Experimentally, unstrained ZnSe (F-43m) has an electron mobility of 0.053 m²/(V s) (300 K). Experimentally, unstrained ZnSe (zincblende, F-43m) has a hole mobility of 28 cm²/(V s) (300 K, intrinsic).
Task: estimate the PBEsol on HSE06 bands + spin-orbit coupling result for ZnSe (zinc(II) selenide) (under biaxial strain of -1.6% in the (001) plane).
Answer: electron mobility at 300 K (mean over directions) 821.0 cm²/(V s), electron mobility at 300 K (in the strained plane, on average) 823.7 cm²/(V s), electron mobility at 300 K (normal to the strained plane) 815.6 cm²/(V s), hole mobility at 300 K (mean over directions) 101.0 cm²/(V s), hole mobility at 300 K (in the strained plane, on average) 112.2 cm²/(V s) and hole mobility at 300 K (normal to the strained plane) 78.73 cm²/(V s)

Q: What does PBEsol on HSE06 bands + spin-orbit coupling give for TiSi3C4 (space group P-4m2) (-1% biaxial strain in the (001) plane)?
A: The electron mobility at 300 K (mean over directions) is 75.84 cm²/(V s), the electron mobility at 300 K (in the strained plane, on average) is 78.25 cm²/(V s), the hole mobility at 300 K (mean over directions) is 281.8 cm²/(V s), the hole mobility at 300 K (in the strained plane, on average) is 249.1 cm²/(V s) and the hole mobility at 300 K (normal to the strained plane) is 347.0 cm²/(V s).

Q: What does PBEsol on HSE06 bands + spin-orbit coupling give for alpha-magnesium hydride (space group No. 136)?
A: The electron mobility at 300 K (mean over directions) is 170.3 cm²/(V s), the electron mobility at 300 K (in the basal plane) is 162.6 cm²/(V s) and the electron mobility at 300 K (along c) is 185.8 cm²/(V s).

Q: What does PBEsol on HSE06 bands + spin-orbit coupling give for AlBAs2 (space group No. 115)?
A: The electron mobility at 300 K (mean over directions) is 196.2 cm²/(V s), the electron mobility at 300 K (in the basal plane) is 168.1 cm²/(V s), the electron mobility at 300 K (along c) is 252.4 cm²/(V s), the electron mobility at 300 K (along the stress) is 168.1 cm²/(V s), the electron mobility at 300 K (across the stress, on average) is 210.2 cm²/(V s) and the hole mobility at 300 K (mean over directions) is 835.7 cm²/(V s).

Q: What does PBEsol on HSE06 bands + spin-orbit coupling give for rock-salt calcium selenide (space group No. 225) (under an applied pressure of 1.5 GPa)?
A: The electron mobility at 300 K (mean over directions) is 85.75 cm²/(V s) and the hole mobility at 300 K (mean over directions) is 52.03 cm²/(V s).

Q: What does PBEsol on HSE06 bands + spin-orbit coupling give for AlBP2 (space group No. 115) (+2% strain applied along the [100] axis) (remark: doubtful)?
A: The electron mobility at 300 K (mean over directions) is 322.4 cm²/(V s), the electron mobility at 300 K (along the stress) is 646.9 cm²/(V s), the electron mobility at 300 K (across the stress, on average) is 160.2 cm²/(V s), the hole mobility at 300 K (mean over directions) is 474.2 cm²/(V s), the hole mobility at 300 K (along the stress) is 60.12 cm²/(V s) and the hole mobility at 300 K (across the stress, on average) is 681.2 cm²/(V s).

When unstrained InN (P63mc) is measured, the electron mobility is 3100 cm²/(V s) (300 K, Hall mobility, relatively pure samples).
Task: estimate the PBEsol on HSE06 bands + spin-orbit coupling result for InN (indium(III) nitride) (+1% strain applied along the [0001] axis) (remark: doubtful: the result may have an error that comes from the set-up or the analysis).
Answer: electron mobility at 300 K (mean over directions) 5388 cm²/(V s), electron mobility at 300 K (along the stress) 5740 cm²/(V s) and electron mobility at 300 K (across the stress, on average) 5212 cm²/(V s)

Task: estimate the PBEsol on HSE06 bands + spin-orbit coupling result for ScAl2N3 (space group No. 156).
Answer: electron mobility at 300 K (mean over directions) 62.92 cm²/(V s), electron mobility at 300 K (in the basal plane) 50.39 cm²/(V s), electron mobility at 300 K (along c) 87.99 cm²/(V s), electron mobility at 300 K (along the stress) 87.99 cm²/(V s), electron mobility at 300 K (across the stress, on average) 50.39 cm²/(V s) and hole mobility at 300 K (mean over directions) 14.06 cm²/(V s)

Task: estimate the PBEsol on HSE06 bands + spin-orbit coupling result for GeSiC2 (space group No. 187) (+2.25% [11-20]/[0001] shear strain).
Answer: electron mobility at 300 K (mean over directions) 154.0 cm²/(V s) and hole mobility at 300 K (mean over directions) 48.46 cm²/(V s)

In the lab, unstrained ZnO (zincite, P63mc) shows an electron mobility of 200 cm²/(V s) (lattice mobility).
Q: What does PBEsol on HSE06 bands + spin-orbit coupling give for ZnO (space group F-43m) (-2% biaxial strain in the (001) plane)?
A: The electron mobility at 300 K (mean over directions) is 299.0 cm²/(V s), the electron mobility at 300 K (in the strained plane, on average) is 297.8 cm²/(V s) and the electron mobility at 300 K (normal to the strained plane) is 301.4 cm²/(V s).

Experiment gives GaSb (F-43m) at ambient pressure an electron mobility of 5000 cm²/(V s) (295 K) and a hole mobility of 680 cm²/(V s) (300 K, drift mobility, purest material).
Q: What does PBEsol on HSE06 bands + spin-orbit coupling give for zinc-blende GaSb (space group F-43m) (at 8 GPa)?
A: The electron mobility at 300 K (mean over directions) is 413.6 cm²/(V s) and the hole mobility at 300 K (mean over directions) is 1457 cm²/(V s).

Task: estimate the PBEsol on HSE06 bands + spin-orbit coupling result for B2AsSb (space group No. 115) (under biaxial strain of +1.2% in the (001) plane) (remark: doubtful).
Answer: electron mobility at 300 K (mean over directions) 1067 cm²/(V s), electron mobility at 300 K (in the strained plane, on average) 1497 cm²/(V s) and electron mobility at 300 K (normal to the strained plane) 207.6 cm²/(V s)

Task: estimate the PBEsol on HSE06 bands + spin-orbit coupling result for CaAlSiH (space group No. 156) (under biaxial strain of -3% in the (0001) plane) (remark: doubtful).
Answer: electron mobility at 300 K (mean over directions) 187.2 cm²/(V s), electron mobility at 300 K (in the strained plane, on average) 243.0 cm²/(V s) and electron mobility at 300 K (normal to the strained plane) 75.39 cm²/(V s)

Task: estimate the PBEsol on HSE06 bands + spin-orbit coupling result for BeZnSeTe (space group No. 160) (under biaxial strain of -1% in the (0001) plane).
Answer: electron mobility at 300 K (mean over directions) 863.6 cm²/(V s), electron mobility at 300 K (in the strained plane, on average) 853.8 cm²/(V s), electron mobility at 300 K (normal to the strained plane) 883.1 cm²/(V s), hole mobility at 300 K (mean over directions) 268.9 cm²/(V s), hole mobility at 300 K (in the strained plane, on average) 352.9 cm²/(V s) and hole mobility at 300 K (normal to the strained plane) 101.1 cm²/(V s)

Q: What does PBEsol on HSE06 bands + spin-orbit coupling give for rock-salt calcium sulphide?
A: The electron mobility at 300 K (mean over directions) is 78.99 cm²/(V s), the electron mobility at 300 K (in the strained plane, on average) is 78.99 cm²/(V s) and the electron mobility at 300 K (normal to the strained plane) is 78.99 cm²/(V s).

In experiments on InP (F-43m) at ambient pressure, the electron mobility is 5400 cm²/(V s) (300 K, handbook's upper value for pure samples). In experiments on InP (zincblende, F-43m) at ambient pressure, the hole mobility is 0.015 m²/(V s) (298 K).
Task: estimate the PBEsol on HSE06 bands + spin-orbit coupling result for InP (indium(III) phosphide) (under an applied pressure of 2 GPa).
Answer: electron mobility at 300 K (mean over directions) 3396 cm²/(V s) and hole mobility at 300 K (mean over directions) 184.7 cm²/(V s)